formula; symmetry; case; theory; calculated VBM–CBM gap [eV]; experiment
KNaO; I-4; -; r2SCANh; 3.0; -
Li4CuAsF3; P6/mmm; pressurized to 1.5 GPa; revPBE; 0.0; -
β-Ga2O3; C2/m; (100) surface, 17.9 Å film; HSE06@PBE; 4.0; bulk Ga2O3 (β, C2/m): optical gap 4.7 eV (single crystal, (100) face, UV transmission)
Li4IrH3; P-3m1; -; r2SCAN; 0.0; -
Ca(OH)2 (slaked lime); Cm; -; r2SCAN+D3; 4.3; -
Cs3ZnGaO4; P2_12_12_1; -; r2SCAN; 3.2; -
2H-zinc sulphide; -; -3% [0001] uniaxial strain, lateral dimensions fixed; vdW-DF; 2.2; unstrained ZnS (P63mc): band gap 3.87 eV
wurtzite boron phosphide; -; pressurized to 4 GPa; B3LYP; 2.4; BP (F-43m) at ambient pressure: band gap 2.1 eV
MgZnO2; P3m1; -; GLLB-SC; 4.0; MgZnO2 (alloy, P63mc): band gap 4.5 eV (film)
rhombohedral BiAlO3; R3c; -; vdW-DF3-opt2; 2.8; -
CsYSe4; P4/nbm; -; r2SCAN+rVV10; 0.8; -
Ba2ZnCl6; Fm-3m; -; HSE06; 5.1; -
LiIrP2; P63/mmc; -; HSE06; 0.3; -
Li3AuSe2; P4_2/mcm; -; HSE06; 2.9; -
B1 thallium(I) chloride; -; -; r2SCAN+rVV10; 2.5; TlCl (cubic, Pm-3m): band gap 3.2 eV
GaPO4 (gallium phosphate); I-4; (100)-oriented surface, t_film = 4.9 Å; PBE0@PBE; 5.7; bulk GaPO4 (P3121): band gap 7.1 eV